* half-Heusler TiRhSb [F-43m]: r2SCAN meta-GGA average self-force constant of Ti 152 N/m, average self-force constant of Rh 199 N/m, average self-force constant of Sb 199 N/m
* rhombohedral ZrSnO₃ [R-3, no. 148], electrons: HSE06 + spin-orbit coupling S (300 K, doping 1e+18 cm⁻³) -717 μV/K, S (300 K, doping 1e+19 cm⁻³) -518 μV/K, S (300 K, doping 1e+20 cm⁻³) -320 μV/K, S (300 K, doping 1e+21 cm⁻³) -124 μV/K
* CaRh6P4 [P-6m2]: r2SCAN meta-GGA Poisson's ratio ν 0.37, ρ 8.37 g/cm3, B 213 GPa
* hcp Cu [P63/mmc]: DFT-LDA average volume per atom 10.8 Å³ per atom [measured: Cu (Fm-3m): volume 11.81 Å³/atom (diffraction)]
* monoclinic Pb₂WO₅(3 1 0) surface [C2/m, no. 12]: r2SCAN meta-GGA surface energy 0.35 J/m²
* BaAu2Se2 [I41/amd], holes: HSE06 + spin-orbit coupling S (300 K, doping 1e+18 cm⁻³) 552 μV/K, S (300 K, doping 1e+19 cm⁻³) 356 μV/K, S (300 K, doping 1e+20 cm⁻³) 174 μV/K, S (300 K, doping 1e+21 cm⁻³) 47 μV/K
* tetragonal VIr₃Ga₂ [P4/mmm, no. 123]: r2SCAN meta-GGA Ga 4p orbital occupancy per atom 2.2, DOS-weighted average of E − E_F over occupied Ga 4p states -5.30 eV
* BaAu2GaSn [I-4m2]: r2SCAN meta-GGA absorption cross section per unit volume of a small sphere in water from 400 to 700 nm 23 μm²/μm³, absorption cross section per unit volume of a small sphere in water from 700 to 1350 nm 4.9 μm²/μm³
* C4H4GaI3N2 [P-1], -1.2% biaxial strain in the (010) plane: r²SCAN+D3(BJ) a-axis lattice constant 7.105 Å, cell parameter along the b axis 9.377 Å, c lattice constant 9.333 Å, ρ 3.292 g/cm3, nearest-neighbor distance averaged over all atoms 1.495 Å, minimum distance from C to its nearest neighbors 1.082 Å [measured: C4H4GaI3N2 (P-1): a = 7.149, b = 9.399, c = 9.517 Å (single crystal, 123 K, single-crystal X-ray diffraction, on the paper's own axes)]
* triclinic AsS₂ [P-1, no. 2], electrons: HSE06 + spin-orbit coupling peak τ-scaled power factor σS²/τ at 300 K 19 ×10¹⁰ W/(m K² s), peak τ-scaled power factor σS²/τ at 600 K 44 ×10¹⁰ W/(m K² s), peak τ-scaled power factor σS²/τ at 900 K 67 ×10¹⁰ W/(m K² s)
* cubic TiIr₂Ga [Fm-3m, no. 225]: r2SCAN meta-GGA (remark: without LO-TO splitting) top zone-centre optical mode 237 cm-1
* ZnSe, [110]–[001] shear strain: +3.6%: DFT-LDA calculated VBM–CBM gap 0.93 eV [measured: ZnSe (F-43m): band gap 2.7 eV (p-type)]